Reported measurements

When MnSbSe2Br (Pnma, 20 atoms per cell) is measured, the unit cell volume is 512 Å³. Researchers measured MnB2 (P6/mmm, 3 atoms per cell, powder X-ray diffraction) and found that its unit cell volume is 24 Å³.